Simulation summary

1. B2AsN [P-4m2]: PBEsol volume 9.4 Å³/atom
2. GaInAsSb [Pmm2], +0.75% isotropic strain within the (010) plane: PET-OMat-S (machine-learned potential) volume 30.2 Å³/atom
3. SrAuIn [Pnma]: r2SCAN+rVV10 volume 25.8 Å³/atom
4. W2IrCu [Pmm2]: PBEsol volume 14.2 Å³/atom
5. gamma-CuBr [F-43m], at 1.5 GPa: GFN1-xTB (tight binding) volume 23.8 Å³/atom; vs experiment: CuBr (F-43m) at ambient pressure: volume 23.03 Å³/atom (diffraction)
6. KLiS [P4/nmm]: PET-OMAD-S (machine-learned potential) volume 21.0 Å³/atom
7. ScAuGe [P-6m2]: BEEF-vdW volume 19.3 Å³/atom; vs experiment: ScAuGe (P63mc): volume 18.34 Å³/atom (diffraction)
8. beta-cristobalite SiO₂ [I4̄2d]: r2SCAN volume 15.0 Å³/atom; vs experiment: SiO2 (P3221): volume 12.56 Å³/atom (298 K, diffraction)
9. LaH₂Se₂Cl [P2₁/m]: r2SCAN volume 21.6 Å³/atom
10. Zr₂HIBr₅ [Amm2]: optB86b-vdW volume 29.0 Å³/atom
11. TlSbS₂ [C2/c]: PBE volume 30.8 Å³/atom; vs experiment: TlSbS2 (P-1): volume 26.66 Å³/atom (diffraction)
12. Cs3BN2 [P21/c]: r2SCAN+rVV10 volume 25.6 Å³/atom
13. intermetallic AcPd₂ [I4/mmm]: r2SCAN volume 23.0 Å³/atom
14. Ti [P6/mmm], -1% isotropic strain within the (0001) plane: PET-OMat-S (machine-learned potential) volume 16.8 Å³/atom; vs experiment: unstrained Ti (P63/mmc): volume 17.66 Å³/atom (diffraction)
15. lanthanum copper phosphide LaCu₆P₂ [P4/mmm]: r2SCAN volume 14.6 Å³/atom
16. wurtzite ZnO, +0.8% isotropic strain within the (0001) plane: WC volume 12.0 Å³/atom; vs experiment: unstrained ZnO (P63mc): volume 11.80 Å³/atom (diffraction)